Calculated properties

Formula	Space group	System	Theory	Theoretical band gap [eV]	lab value
CaB2O4	C2/c	-	PBE	5.23	-
AgSbO3	Fd-3m	-	PBE	0.10	band gap = 2.3 eV (powder, spectroscopic ellipsometry)
CaMg2CdS4 (calcium magnesium cadmium sulfide)	Pmn2_1	-	HSE06	3.86	-
intermetallic La2Pt3Pb2Bi2	P-4m2	-	r2SCAN+rVV10	0.00	-
Ca2ZrF8 (calcium zirconium fluoride)	I-42m	-	HSE06	8.90	-
CaMgAsBr	Pmm2	2 GPa	r2SCANh	0.27	-
PbO (lead oxide)	P4/nmm	-	an optimally tuned hybrid with spin-orbit coupling	2.43	band gap = 1.92 eV (α-PbO litharge, tetragonal)
CrN (chromium nitride)	P-6m2	-	r2SCAN	0.00	-
Fe3CoB4 (iron cobalt boride)	Pm	-2.4% uniaxial strain parallel to [010]	PBEsol	0.00	-
NaReO4	I41/a	-	WC	3.53	-
zinc-blende BP	-	-	HSE06@PBE	1.96	band gap = 2.0 eV (300 K)
CdZnS2 (cadmium zinc sulfide)	P3m1	-	HSE06	2.58	-